Computed values

Li3Ba2NbN4 (space group C2/c), (001) surface, ending in Li over BaN, from the bulk band edges
functional: r²SCAN
CBM depth below vacuum: 0.24 eV

YbFe2Ge2 (space group I4/mmm), (101) surface, ending in half a plane of Yb over Fe
functional: r²SCAN
magnetic moment within the atomic spheres of the uppermost Fe atoms: 2.62 μB

Ag<sub>3</sub>VSe<sub>2</sub>S<sub>2</sub> (space group No. 35)
functional: r2SCAN + SOC
remark: The undoped crystal's own electrons and holes change the coefficient by 10 μV/K or more up to 10¹⁸ per cm³ at 600 K and up to 10¹⁹ at 900 K, and the second set's often at heavier doping and lower temperature too. Those values hang on the gap, and on giving electrons and holes the same relaxation time. r2SCAN usually makes a gap too narrow. HSE06 gives these bands a gap of 1.57 eV
intrinsic Seebeck coefficient at 600 K: 567 μV/K
intrinsic Seebeck coefficient at 900 K: 418 μV/K

Sr<sub>2</sub>SnO<sub>2</sub>Se<sub>2</sub> (space group No. 12)
functional: r²SCAN
second-order elastic constant C<sub>46</sub>: 6.2 GPa

Th9PaO20 (space group P-1)
functional: r²SCAN
energy above the convex hull: 5 meV/atom
cohesive energy of the solid: 8.04 eV per atom
ρ: 10.02 g/cm^3
DFT+SOC formation energy: -4.151 eV per atom

dimolybdenum carbide (space group No. 162), at 600 K
functional: r²SCAN
heat-carrier mean free path (median): 24 nm
median v<sub>g</sub> of heat-carrying phonons: 2.9 km/s
median phonon lifetime (heat-carrying modes): 9.4 ps

Cs2RhBr6 (space group Fm-3m)
functional: r2SCAN+rVV10
μ<sub>0M</sub>: 0.040 T
spin polarization of the density of states at the Fermi level: -98 %

TbB4 (space group P4/mbm)
functional: BLYP
C33: 407 GPa
C44: 102 GPa
C66: 128 GPa

La<sub>2</sub>Rh<sub>2</sub>Sn<sub>3</sub> (space group No. 12)
functional: r²SCAN
ρλ figure of merit along the worst transport axis: 25.4 ×10⁻¹⁶ Ω m²

Ca<sub>3</sub>Cu<sub>3</sub>(AsO<sub>4</sub>)<sub>4</sub> (space group No. 5)
functional: r²SCAN
ΔH<sub>f</sub>: -1.78 eV per atom

FeCuSb (space group R3m)
functional: r²SCAN
total magnetic moment per atom: 0.92 μB/atom
measured: FeCuSb (P4/nmm): saturation moment per atom 0.5667 μB (polycrystal, 2 K, SQUID magnetometry)

B4 magnesium selenide
functional: r²SCAN
ρ: 3.26 g/cm^3
energy relative to the most stable decomposition products: -728 meV/atom
cohesive energy of the solid: 3.59 eV per atom
measured: MgSe (phase not stated): cohesive energy 662 kJ/mol (heats of formation); MgSe (rock salt, Fm-3m): density 4.21 g/cm³

YAuAl<sub>4</sub>Si<sub>2</sub> (space group No. 166)
functional: r²SCAN
PDOS(E<sub>F</sub>) of yttrium 4d orbitals per eV per atom of Y: 0.48
PDOS(E<sub>F</sub>) of gold 5d orbitals per eV per atom of Au: 0.025
PDOS(E<sub>F</sub>) of aluminum 3p orbitals per eV per atom of Al: 0.12
PDOS(E<sub>F</sub>) of silicon 3p orbitals per eV per atom of Si: 0.13

Mg<sub>6</sub>SnO<sub>8</sub> (space group No. 225)
functional: HSE06
total magnetic moment per atom: 0.00 μB/atom

Mg<sub>2</sub>CrO<sub>4</sub> (space group No. 15)
functional: r2SCAN+U
B<sub>0</sub>: 164 GPa

Cd2ZnSe3 (space group Imm2)
functional: DD-r2SCANH
computed lowest direct bandgap: 2.043 eV
measured: Cd2ZnSe3 (alloy, P63mc): band gap 1.99 eV (295 K, photoluminescence)

TeSeO (space group No. 1)
functional: r2SCAN+rVV10
total magnetic moment per atom: 0.00 μB/atom

MgPd<sub>5</sub>Au<sub>6</sub> (space group No. 65)
functional: r²SCAN
free-carrier plasma energy without interband screening: 5.64 eV
lowest unscreened intraband plasma energy over electric-field directions: 4.94 eV
Q<sub>LSP</sub> (−ε′/ε″) at 633 nm: 0.47
α<sub>s</sub> (opaque sample): 35 %
T<sub>vis</sub> of a 10 nm film: 30 %
width of the energy range where the principal components of Re ε differ in sign: 0.00 eV

magnesium boron nitride (space group No. 123)
functional: r²SCAN
% change in a per 1% change in cell volume: 0.35
percent expansion of the c axis for 1% volume expansion: 0.30

barium cadmium tantalate (space group No. 164), Va<sub>Cd</sub>, in the growth that favours it most
functional: r2SCAN with HSE06 band edges
remark: further charges may be stable
defect formation energy at the valence band maximum (q = +1): 1.86 eV
defect formation energy at the valence band maximum (q = -2): 5.35 eV

NbBe<sub>12</sub> (110) surface (space group No. 139), 2 Be termination above 2 Be and NbBe<sub>2</sub>
functional: r²SCAN
vacuum work function: 4.72 eV

Yb<sub>2</sub>Zn<sub>17</sub> (space group No. 166)
functional: r²SCAN
mean interband ε″ (800–2500 nm): 63

Pb<sub>6</sub>Se<sub>5</sub>Te (10-10) surface (space group No. 164), 7.5 Å film
functional: rSCAN
VBM depth below vacuum: 5.25 eV

Zn3N2 (space group Ia-3)
functional: r²SCAN
electron density-of-states effective mass: 0.027 m0
effective density of states at the conduction band edge at 300 K: 1.1e+17 per cm³
energy offset of the second conduction band from the first: 2.30 eV
m<sub>h</sub>: 1.1 m0
hole DOS mass m<sub>dh</sub>: 3.0 m0
valence band effective density of states N<sub>v</sub> at 300 K: 1.3e+20 per cm³

RuPt<sub>2</sub>Al<sub>4</sub> (space group No. 166)
functional: r²SCAN
interband ε<sub>2</sub> at 3 eV: 9.9
interband ε<sub>2</sub> at 5 eV: 7.7

Sc<sub>2</sub>HfO<sub>5</sub> (space group No. 63)
functional: r²SCAN
total magnetic moment per atom: 0.00 μB/atom

half-Heusler VCoSn (space group F-43m)
functional: r²SCAN
modulus of elasticity in shear: 63.5 GPa
Young's modulus E: 169 GPa
Poisson's ratio ν: 0.33
ρ: 7.94 g/cm^3
modulus of hydrostatic compression: 163 GPa
universal elastic anisotropy index: 0.47

TlYTe2 (space group R-3m)
functional: r2SCAN and r2SCAN+rVV10
static dielectric constant: 19.7

Sr2CuS3 (space group Immm), on the lattice of Ba2CuS3
functional: r²SCAN
lowest ω<sub>opt</sub>(Γ) (< 0 if imaginary): 66.37 cm⁻¹

Sc2SnAs (space group Cmcm)
functional: r²SCAN
ρλ figure of merit along the worst transport axis: 45.5 ×10⁻¹⁶ Ω m²

Ba<sub>8</sub>Rh<sub>2</sub>H (space group No. 12)
functional: r2SCAN+rVV10
ρ: 4.39 g/cm^3
energy relative to the most stable decomposition products: 42 meV/atom
cohesive energy of the solid: 3.09 eV per atom
density of states at the Fermi level: 0.62 per eV per atom

MgSrAu<sub>2</sub>Zn<sub>2</sub> (space group No. 164)
functional: PBEsol
C33: 76.56 GPa
C44: 19.82 GPa
polarization-averaged intraband plasma energy: 5.975 eV
in-plane Drude plasma frequency: 6.700 eV
intraband plasma frequency ω<sub>p</sub> (E ∥ c): 4.161 eV
⟨ρλ⟩ (orientational average): 12.18 10⁻¹⁶ Ω m²